Simulation summary

CuZnAl4Sb5 (space group I-4) | r²SCAN | magnetic moment: 0.00 μB per atom
rock-salt LiBr (space group Fm-3m), at 10 GPa | GGA-PBE | Poisson's ratio (Hill average): 0.271 | longitudinal speed of sound in a polycrystal: 5.068 km/s | transverse speed of sound in a polycrystal: 2.841 km/s | elastic Debye temperature: 369.3 K; vs experiment: LiBr (Fm-3m) at ambient pressure: Poisson's ratio = 0.256 (298 K, isotropic value quoted from compiled elastic data); LiBr (NaCl structure, Fm-3m) at ambient pressure: transverse speed of sound = 2.072 km/s (polycrystal, derived from elastic constants and density, VRH average), Debye temperature = 249 K (298 K, from elastic constants); LiBr (rock salt, Fm-3m) at ambient pressure: longitudinal speed of sound = 3.624 km/s (295 K, Hill average of single-crystal elastic constants, ultrasonic pulse)
tetragonal CrIrPtBe (space group P4mm, No. 99) | GGA-PBEsol | formation energy: -0.46 eV per atom
hexagonal HfSiC2 (space group P63mc, No. 186) | GGA-PBEsol | volume: 12.9 Å³ per atom
PtAl2 (space group P-3m1) | r²SCAN | resistivity times mean free path, ρλ (in the basal plane): 11.76 10⁻¹⁶ Ω m² | resistivity times mean free path, ρλ (along c): 9.139 10⁻¹⁶ Ω m²
Fe2P-type Pt2Ge (space group P-62m), +2.25% uniaxial strain along [1-100] | optB86b-vdW | density of states within about 0.2 eV of the Fermi level: 0.220 states/eV per atom
monoclinic NaLiY2O4 (space group C2, No. 5) | r²SCAN | energy above competing phases: 24 meV/atom
w-BN, at p = 5 GPa | PBEsol on HSE06 bands + SOC | electron mobility at 300 K (mean over directions): 2824 cm²/(V s) | electron mobility at 300 K (in the basal plane): 2566 cm²/(V s) | electron mobility at 300 K (along c): 3340 cm²/(V s) | hole mobility at 300 K (mean over directions): 528.6 cm²/(V s) | hole mobility at 300 K (in the basal plane): 591.9 cm²/(V s) | hole mobility at 300 K (along c): 402.0 cm²/(V s); vs experiment: BN (cubic, F-43m): hole mobility = 500 cm²/(V s) (5e+18 carriers per cm³, Hall mobility, p-type); BN (cubic, F-43m) at ambient pressure: electron mobility = 200 cm²/(V s) (300 K), hole mobility = 500 cm²/(V s) (300 K); BN (zincblende, F-43m): electron mobility = 200 cm²/(V s) (n-type, highest achieved, donor density 6e16 cm-3)
TiAg (space group P4/nmm), (110) surface, 6.0 Å film | EAM (force field) | surface energy: 1.18 J/m²
orthorhombic Na2Be2AsP (space group Pmma, No. 51) | r²SCAN | formation energy: -0.56 eV per atom
orthorhombic WMo3Se8 (space group Pmm2, No. 25), neutral antisite Se on the Mo sublattice (Se_Mo) (site 2 of 3), 24 atoms per supercell | DFT-LDA (remark: doubtful) | net spin moment of the cell: 0.369 μB | largest spin moment on one atom: 0.061 μB
tetragonal LiAlTe2 (space group I-42d, No. 122) | r²SCAN | electron effective mass: 0.38 electron masses